Calculated properties

At the HSE06 level, CuGeSiP<sub>3</sub> (space group Cc, no. 9) shows a calculated band gap of 0.8 eV.
According to PBE, copper (+2% uniaxial deformation along [111]) has a calculated band gap of 0.0 eV. Experiment gives unstrained Cu (Fm-3m) a band gap of 0 eV (a metal, no gap).